DFT results

Compound & Space group & Case & Functional & Remark & Result & measured \\
\hline
Ga$_{2}$ZrCl$_{6}$ (gallium zirconium chloride) & P2$_{1}$/c, monoclinic & - & r²SCAN+rVV10 & - & field gradient Vzz (Ga) 0.83 ×10²¹ V/m²; field gradient's asymmetry (Ga) 0.89; quadrupole coupling size (Ga) 3.43 MHz; highest NQR line (Ga) 1.93 MHz; field gradient Vzz (Zr) -1.51 ×10²¹ V/m²; field gradient's asymmetry (Zr) 0.97 & - \\
HfPb$_{2}$GeO$_{8}$ & Cmm2, orthorhombic & - & DFT (r2SCAN) & doubtful & static dielectric constant 20 & - \\
Hf-Mo-Mn compound Hf$_{3}$MoMn$_{8}$ & P1, triclinic & - & DFT (r2SCAN) & - & electrons per atom (filled shells, Hf 5d) 3.2; band centre from the Fermi level (filled shells, Hf 5d) -2.06 eV; electrons per atom (filled shells, Mo 4d) 5.5; band centre from the Fermi level (filled shells, Mo 4d) -1.77 eV; electrons per atom (filled shells, Mn 3d) 5.7; band centre from the Fermi level (filled shells, Mn 3d) -2.83 eV & - \\
BaCl2 & P-62m & at 300 K & r²SCAN+rVV10 & - & frequency below which heat is carried (50%) 35 cm-1; frequency below which heat is carried (90%) 108 cm-1 & - \\
non-crystalline Ti$_{0.83}$Nb$_{0.17}$O$_{2.08}$ & - & - & r²SCAN with HSE06's shift & a learned potential made the glass & calculated Tauc gap 3.992 eV; refractive index at 633 nm 2.424 & - \\
In5AsSb4 & I-4 & (100) surface, 10.2 Å film & r²SCAN+D4 & doubtful: the cells may differ in a second way, such as a distortion that only some of them made, so their differences needn't come from the stated change & surface ionization energy 4.9 eV & - \\
Ru2CrAl & P4/mmm & - & DFT (r2SCAN) & - & interband ε2 (3 eV) 27; interband ε2 (5 eV) 8.3 & - \\
La3SmFe2Ga2O12 & R32 & - & DFT (r2SCAN) & - & formation energy -2.9 eV/atom & - \\
Ga(NH$_{3}$)F$_{3}$ & Aem2, orthorhombic & - & r²SCAN+rVV10 shifted to the HSE06 gap & - & refractive index at 589 nm (along a) 1.49; refractive index at 589 nm (along b) 1.50; refractive index at 589 nm (along c) 1.50 & - \\
MgInSb & Pnma & - & r²SCAN+rVV10 & - & energy above hull 65 meV/atom; cohesive energy 2.67 eV/atom; density 5.20 g/cm³; formation energy with spin-orbit coupling -0.252 eV/atom & - \\
Tl$_{2}$SrMgCl$_{6}$ (thallium strontium magnesium chloride) & R$\bar{3}$, rhombohedral & - & r²SCAN+rVV10 & - & electrons per atom (filled shells, Tl 6s) 2.0; band centre from the valence band top (filled shells, Tl 6s) -2.75 eV; electrons per atom (filled shells, Tl 6p) 0.7; electrons per atom (filled shells, Cl 3p) 5.7; band centre from the valence band top (filled shells, Cl 3p) -1.54 eV & - \\
Ca$_{5}$SnTe$_{6}$ (calcium tin telluride) & C2/m, monoclinic & - & r²SCAN+rVV10 shifted to the HSE06 gap & - & refractive index at long wavelengths 2.69; electronic permittivity 7.22; refractive index at 589 nm 2.97; birefringence at long wavelengths 0.003; birefringence at 589 nm 0.007; onset of direct absorption at 1 per μm 2.85 eV & - \\
MoCoRh5In & Pmmm & - & DFT-PBEsol & - & formation energy -0.2 eV/atom & - \\
BaCu3PSe5 & P-1 & - & DFT (r2SCAN) & - & density 5.18 g/cm³; energy above competing phases 132 meV/atom; cohesive energy 3.54 eV/atom & - \\
TlCu(CO$_{3}$)(OH) & P6$_{3}$/m, hexagonal & - & r²SCAN+rVV10 & - & formation energy -1.1 eV/atom & - \\
Na$_{2}$B$_{2}$O$_{4}$(OH)$_{4}$·6H$_{2}$O & P$\bar{1}$, triclinic & - & r²SCAN+rVV10 & - & bulk over shear modulus 2.63; longitudinal sound speed 5.22 km/s; transverse sound speed 2.62 km/s; mean sound speed 2.94 km/s; Debye temperature 435 K; minimum lattice thermal conductivity 1.4 W/(m K) & - \\
InGaO$_{3}$ II & - & substitutional F on the O site (F$_{\mathrm{O}}$), Wyckoff position 4f (1/3, 2/3, 0.09) & r²SCAN with HSE06 band edges & - & transition level above valence band (+1/0) 3.25 eV; transition level below conduction band (+1/0) 0.02 eV & - \\
V$_{2}$O$_{5}$ (vanadium oxide) & Fdd2, orthorhombic & - & hybrid DFT (HSE06) & - & calculated band gap 4.2 eV & V2O5 (Pmmn): optical gap = 2.31 eV (powder, diffuse reflectance) \\
trirutile CoSb$_{2}$O$_{6}$ & - & T = 600 K & r²SCAN+U & - & frequency below which heat is carried (50%) 93 cm-1; frequency below which heat is carried (90%) 213 cm-1 & - \\
Mn-W compound Mn$_{2}$W & C2/m, monoclinic & - & DFT-PBEsol & - & lowest optical phonon at the zone centre (negative if imaginary) 118.5 cm⁻¹ & - \\
NbRhSi (niobium rhodium silicide) & Pnma, orthorhombic & - & HSE06 with spin–orbit coupling & - & undoped conductivity over relaxation time (c, 300 K) 54 ×10¹⁸ per Ω m s; undoped conductivity over relaxation time (c, 600 K) 54 ×10¹⁸ per Ω m s; undoped conductivity over relaxation time (c, 900 K) 55 ×10¹⁸ per Ω m s & - \\
Nb-Mn-Rh compound NbMn$_{2}$Rh$_{3}$ & Cmmm, orthorhombic & - & DFT (r2SCAN) & - & resistivity times mean free path along worst axis 27.7 ×10⁻¹⁶ Ω m²; spin polarisation of current 9 % & - \\
MnGa$_{2}$O$_{4}$ (manganese gallium oxide) & I$\bar{4}$, tetragonal & substitutional Al on the Ga site (Al$_{\mathrm{Ga}}$) (site 2 of 2), 1-in-10 replacement & PBEsol+DMFT & - & largest lasting moment of a d shell in the paramagnet 4.836 μB; largest instantaneous moment of a d shell 4.853 μB & - \\
LaScSe$_{2}$ (lanthanum scandium selenide) & R3m, rhombohedral & - & DFT (r2SCAN) & - & unscreened plasma energy of free electrons 2.13 eV; least unscreened plasma energy over polarisations 1.68 eV; lowest plasmon 10.26 eV; plasmonic quality −ε1/ε2 at 633 nm 0.35; sunlight absorbed by an opaque piece 53 %; daylight through a 10 nm film 72 % & - \\